Computed values

At the r2SCAN+rVV10 level, Tl2CdU2Se6 (space group C2/m, no. 12) shows a NN U–Se separation of 2.83 Å, a NN Cd–Se separation of 2.84 Å and a NN Tl–Se separation of 3.25 Å.
According to r2SCAN+rVV10 with HSE06 band edges, P6/mmm YbSi2(10-11) on Amm2 BaTiO3(010) (remark: this method failed a lab check: a barrier's change between two metals on one substrate) has an n-type SBH of 0.161 eV and a p-type SBH of 3.35 eV.
At the r²SCAN level, NpSn3 (space group Pm-3m) shows a maximum local spin magnetic moment μ_spin within a sphere of 3.84 μ_B. Experimentally, NpSn3 (Pm-3m) has an ordered moment of 0.29 μB (AuCu3 type, for Np, from Mössbauer effect, not neutrons).
At the r²SCAN level, YZn3 (space group Pnma, no. 62) shows a spectral reflectance R(λ) at 450 nm of 55 %, a spectral reflectance R(λ) at 550 nm of 53 %, a spectral reflectance R(λ) at 633 nm of 56 % and a spectral reflectance R(λ) at 650 nm of 57 %.
At the r²SCAN level, SrNb(PO4)2 (space group C2/m) shows an elastic stiffness C44 of 60.4 GPa, an elastic stiffness C55 of 40.7 GPa, an elastic stiffness C66 of 38.6 GPa, an elastic stiffness C15 of -16.6 GPa, an elastic stiffness C25 of -24.6 GPa and an elastic stiffness C35 of -8.1 GPa.
At the r2SCAN+rVV10 level, Ca3Te2S (space group P-3m1) (at 300 K) shows a lattice heat conductivity of 4.6 W/(m K), an isotopically pure κph of 4.7 W/(m K), a polycrystalline lattice thermal conductivity (100 nm grain size) of 3.0 W/(m K), a lattice heat diffusivity of 3.3 mm²/s, a heat capacity at constant volume (Cv) of 1.38 MJ/(m³ K) and a mode-heat-capacity-weighted average anharmonic linewidth as a percentage of frequency of 1.3.
According to HSE, SrNiRuGe2 (space group I-4m2, no. 119) has a lowest ω_opt(Γ) (< 0 if imaginary) of 131.1 1/cm.
At the GGA-PBEsol level, a neutral Ta-on-W antisite in Ta3W2N5 (space group P-6m2) (40-atom cell, from the pure elements) shows an E_f of -2.44 eV.
According to r²SCAN, CaRhCu (space group Imma, no. 74) has a formation energy from the elements of -0.35 eV atom⁻¹.
At the r2SCAN+rVV10 level, Y6RhSb2 (space group P-62m, no. 189) shows a saturation magnetisation μ_0M_s of 0.17 T and a spin polarisation at the Fermi level of 11 %.
According to GGA-PBEsol, a (0001)-oriented surface of BaMn3As3 (space group P63/m, no. 176) (thickness t = 10.2 Å) has a work function of 3.98 eV.
According to r2SCAN+U+rVV10, MoN2F5 (space group Immm, no. 71) has a Mo 4d PDOS per atom integrated over occupied states of 3.1, a mean energy of the filled molybdenum 4d states measured from the valence band edge of -5.13 eV, a N 2p PDOS per atom integrated over occupied states of 3.0, a mean energy of the filled nitrogen 2p states measured from the valence band edge of -4.08 eV, a F 2p PDOS per atom integrated over occupied states of 5.4 and a mean energy of the filled fluorine 2p states measured from the valence band edge of -4.14 eV.
At the r²SCAN level, Ti3AuGa2 (space group P4/mmm, no. 123) shows a NN Ti–Ga separation of 2.78 Å and a dNN(Au–Au) of 2.84 Å.
At the GGA-PBEsol level, Ti3Ir2CoAl3 (space group P-62m, no. 189) (remark: without LO-TO splitting) shows a highest optical phonon frequency at Γ of 386 1/cm.
At the GGA-PBEsol level, TiP-type zirconium monoarsenide (initialized in the P63/mmc phase) shows an ab-plane electron-phonon resistivity at 300 K of 27.63 micro-ohm cm, a phonon contribution to the c-axis resistivity at 300 K of 40.42 micro-ohm cm, an electron-phonon coupling strength λ of 0.216 and an electron mean free path at 300 K of 9.738 nm. Experimentally, it has a resistivity of 393 μΩ cm (powder, 300 K, four-lead).
According to r²SCAN, CrO(SeO4) (space group P-1, no. 2) has an electron density-of-states effective mass of 3.9 m0, an effective density of states in the conduction band at 300 K of 1.9e+20 per cm³, an energy separation to the next conduction band of the same spin of 0.05 eV, a hole effective mass mh* of 0.48 m0, a mdh* of 4.8 m0 and a valence band effective density of states Nv at 300 K of 2.6e+20 per cm³.